Calculated properties

AlB2-type VB$_{2}$ [#191]; PBEsol; lattice constant a: 2.983 Å; lattice parameter c: 2.988 Å; density: 5.233 g cm⁻³; mean NN distance: 1.908 Å; vs observed: a = 3.001, c = 3.061 Å (AlB2 type), density 5.062 g/cm³ (X-ray density)
CuAu-ordered InGaP$_{2}$ [#115], (001) biaxial strain, ε = -1.5%; LAK; calculated lowest direct band-gap energy E$_{dir}$: 1.726 eV; vs observed: unstrained Ga0.5In0.5P (alloy, F-43m): band gap 1.85 eV (direct)
monoclinic SrP$_{2}$O$_{4}$F$_{4}$ [#15]; Slack's formula on r2SCAN+rVV10's elastic constants; κ$_{L}$ (Slack, 300 K): 2.5 W/m-K
orthorhombic BiPb$_{2}$NbO$_{6}$ [#25]; PBE (remark: doubtful); reciprocal of the direction-averaged inverse hole effective mass: 1.528 m₀
2H-SnS$_{2}$ [#164]; PBEsol on HSE06 bands with spin–orbit coupling; hole drift mobility μ$_{p}$ (⊥ c, T = 300 K): 5.865 cm2/V·s; mobility of holes in the c direction at 300 K: 40.44 cm2/V·s; average hole mobility in the strained plane at 300 K: 5.865 cm2/V·s; 300 K hole mobility in the direction normal to the strained plane: 40.44 cm2/V·s
cubic Pb$_{4}$Te$_{3}$Se [#221]; PET-OMAD-S (machine-learned potential); ΔH$_{f}$: -0.39 eV/atom
orthorhombic ZrNCl$_{3}$ [#71]; PBE; density: 2.13 g cm⁻³; energy relative to the most stable decomposition products: 311 meV/atom; cohesive energy per atom: 4.45 eV/atom
Pt [Fm-3m]; PET-OMAD-S (machine-learned potential); B$_{0}$: 264 GPa; vs observed: bulk modulus 288.4 GPa (extrapolated to 0 K)
Sr2CdAs2 [Cmc21]; HSE06; net spin moment: 0.00 μB per atom
cubic Rb$_{2}$ScInCl$_{6}$ [#225]; the RPA on the volume (on PBEsol's orbitals); volume in the random-phase approximation: 32.53 Å³/atom
trigonal LiThCu$_{2}$P$_{2}$ [#164]; r2SCAN; density: 7.34 g cm⁻³; cohesive energy per atom: 4.51 eV/atom; density of states at the Fermi level: 0.336 per eV per atom
rhombohedral double perovskite Pb$_{2}$ScTaO$_{6}$; HSE06; calculated band gap E$_{g}$: 4.13 eV